First-principles data

With r2SCAN+rVV10, we obtain for monoclinic CsH3PO3F [P21/c] an energy above the ground-state hull of 8 meV/atom, a cohesive energy (E_coh) of 4.11 eV per atom and a density ρ of 3.24 g/cm3. Calculations on Mg2BiPO6 [Cmcm] with r2SCAN meta-GGA (remark: doubtful) yield a reciprocal of the direction-averaged inverse hole effective mass of 1.544 m_e. With r2SCAN meta-GGA, we obtain for orthorhombic LaRuZn4 [Cmmm] a 3d orbital population per Zn atom (occupied states) of 10 and a centre of gravity of the occupied Zn 3d states with respect to the Fermi energy of -7.36 eV. With PBE0, we obtain for the Al–La complex (Al_{Si}–La_{Zr}) in zircon-type ZrSiO4 (remark: Al_Si–La_Zr(+2) can rearrange into a lower defect; the host may rearrange around Al_Si–La_Zr(+2)) an Eb (> 0 is attractive) for (Al_{Si}–La_{Zr})⁺² from Al_{Si}⁺¹ + La_{Zr}⁺¹ of 0.57 eV. Calculations on La5Zn4Ga [P4/mmm] with r2SCAN meta-GGA yield a mean-field ordering temperature of 30 K and a spin wave (SW) bandwidth WSW of 138 meV. With r2SCAN+U+rVV10, we obtain for monoclinic C6H10BaNiO11 [Cc] an energy above the ground-state hull of 70 meV/atom and a density ρ of 2.57 g/cm3. Calculations on trigonal KTlCdBr6 [P312] with r2SCAN+rVV10 yield an energy above the ground-state hull of 25 meV/atom, a cohesive energy (E_coh) of 2.54 eV per atom, a density ρ of 4.56 g/cm3 and a formation energy with SOC of -1.029 eV per atom. Calculations on Sr2LuWO6 [C2/m] with r2SCAN+U shifted to the HSE06 gap yield a refractive index n at 14° from [100] (λ = 589 nm) of 2.19, a RI at 589 nm (vibration direction 17° from b) of 2.22 and a refractive index approximately perpendicular to (001) at a wavelength of 589 nm of 2.24. Calculations on tetragonal Mo3B2 [P4/mbm] (calculated at 600 K) with r2SCAN meta-GGA (remark: metallic, and in good metals electrons carry most of the heat; by r2SCAN, their part is 34 W/(m K) at 300 K; the lattice part leaves out scattering by electrons, so may be too high) yield a lattice thermal conductivity of 18 W/mK, an isotopically pure lattice thermal conductivity of 29 W/mK, a phonon thermal conductivity κph in grains of size 100 nm of 13 W/mK, a lattice component of thermal diffusivity of 5.2 mm²/s, a CV per unit volume of 3.42 MJ/(m³ K) and an anharmonic linewidth/frequency (heat-capacity-weighted, %) of 0.44. Calculations on La4N2S3 [Pnnm] with HSE06 + spin-orbit coupling yield a ratio of electrical conductivity to relaxation time at 900 K without doping of 3.9e-05 ×10¹⁸ per Ω m s. Calculations on monoclinic CrRhBr6 [C2] with r2SCAN+U+rVV10 yield a highest lattice vibrational frequency of 289 cm-1, a highest long-wavelength LO phonon frequency ωLO of 287 cm-1, an average phonon wavenumber of 153 cm-1, a Debye temperature from the mean phonon frequency of 293 K, a width of the widest forbidden frequency range between phonon bands of 39 cm-1 and an E_ZPE of 28.4 meV/atom. Calculations on orthorhombic KFeF4 [Cmcm] with r2SCAN+U yield an effective mass of holes in the a direction of 2.8 m_e, a b-axis hole effective mass of 5.6 m_e and an effective hole mass along the crystallographic c axis of 9.7 m_e. With r2SCAN+rVV10 with HSE06 band edges, we obtain for a Si dopant on a Ga site in orthorhombic Sc3GaTe6 [Cmc21] (at the chemical potential limit most favorable to the defect) an E_form at the VBM (q = +1) of 0.08 eV and an E_form at the VBM (q = -1) of 1.63 eV. With r2SCAN+rVV10 with HSE06 band edges, we obtain for the interface between Ag(111) and AlF3(11−20) a barrier height ΦBn of 1.43 eV. Calculations on monoclinic K2GeSe4 [P21/c] with r2SCAN+rVV10 yield a B0 of 18 GPa. Calculations on CoSnS [P21/c] with r2SCAN meta-GGA yield an elastic constant C46 of -20.7 GPa. With DFT (PBEsol), we obtain for trigonal CoPt4Cu3 [P3m1] a D(E) averaged from about 0.2 eV below to about 0.2 eV above EF of 0.681 states/eV per atom, a spin polarization near the Fermi level of -36.93 % and a maximum atom-resolved spin moment of 1.936 μ_B. With r2SCAN meta-GGA, we obtain for rhombohedral Y2CoAl3 [R-3m] an electric field gradient Vzz at Al of -1.54 ×10²¹ V/m², an Al quadrupolar asymmetry parameter ηQ of 0.91, a magnitude of the Al quadrupole coupling constant of 5.47 MHz and a max. NQR freq. (Al) of 1.47 MHz. Calculations on electrons in In3AsTe3 [Cm] with HSE06 + spin-orbit coupling yield a largest ratio of power factor to scattering time at 600 K with a thermopower of at least 100 μV/K in magnitude of 3.1 ×10¹⁰ W/(m K² s) and a largest ratio of power factor to scattering time at 900 K with a thermopower of at least 100 μV/K in magnitude of 7.1 ×10¹⁰ W/(m K² s). Calculations on monoclinic C13H22O [P21] with r2SCAN+rVV10 yield an elastic constant C46 of -0.4 GPa. With r2SCAN meta-GGA, we obtain for a (1-10)-oriented surface of triclinic RbSbBrF3 [P-1] (F termination above Sb) an outward relaxation of surface F atoms relative to the slab center of -0.10 angstrom. When Ga0.25Al0.75N (alloy, wurtzite, P63mc) is measured, the band gap is 5.25 eV (film, 300 K, deep-UV photoluminescence). With RS-DDH, we obtain for rhombohedral ordered Ga0.25Al0.75N [R3m] ((0001) biaxial strain, ε∥ = +2%, ε⊥ = 0) a theoretical energy band gap of 4.67 eV. With r2SCAN+D4, we obtain for a (10-13)-oriented surface of 1T-MoS2 (remark: perhaps lowered by a distortion) a surface energy σ of 0.24 J/m2. Calculations on tetragonal ScAuAg [I4mm] with HSE06 hybrid DFT yield a lowest ω_opt(Γ) (< 0 if imaginary) of 110.7 cm-1. With r2SCAN+rVV10, we obtain for amorphous Ta59Al18Zr18Si5 oxide (remark: a learned potential made the glass; this method failed its lab check; its conductivities tend to be low) a diffuson thermal conductivity (Allen-Feldman) at room temperature of 0.742 W/mK and a thermal diffusivity at room temperature of 0.330 mm²/s. With r2SCAN+U+rVV10, we obtain for NaPbCrCl6 [P-31c] an energy above the ground-state hull of 49 meV/atom, a density ρ of 3.61 g/cm3 and a formation energy with SOC of -1.478 eV per atom. With r2SCAN meta-GGA, we obtain for a neutral Ca vacancy in CaTi4(PO4)6 [R-3] (Ca-rich) an E_form of 11.03 eV. With r2SCAN meta-GGA, we obtain for GaSn [Cmcm] an absorption cross section per particle volume (C_abs/V) for a small sphere immersed in water, 400 to 700 nm of 4.5 μm²/μm³ and an absorption cross section per particle volume (C_abs/V) for a small sphere immersed in water, 700 to 1350 nm of 1.3 μm²/μm³. With r2SCAN+rVV10 with HSE06 band edges, we obtain for a N dopant on a S site in monoclinic Ag2CdSnSe3S [Cm] (at the chemical potential limit most favorable to the defect) (remark: further charges may be stable) a ΔHf (EF = E_VBM + Eg/2) of 3.59 eV. Calculations on Cs2Hg2GeBr4 [I4/mmm] with r2SCAN+rVV10 yield a me* (∥ ab) of 0.67 m_e and a me* along c of 0.033 m_e. Calculations on cubic ZnInBi [F-43m] with r2SCAN+rVV10 yield an avg. Bader charge (Zn) of 0.02 e, an avg. Bader charge (In) of 0.20 e and an avg. Bader charge (Bi) of -0.23 e. Calculations on a (0001)-oriented surface of rhombohedral TlRhS2 [R-3m] (another cut of the same face) with r2SCAN+rVV10 yield a surface energy σ of 0.69 J/m2.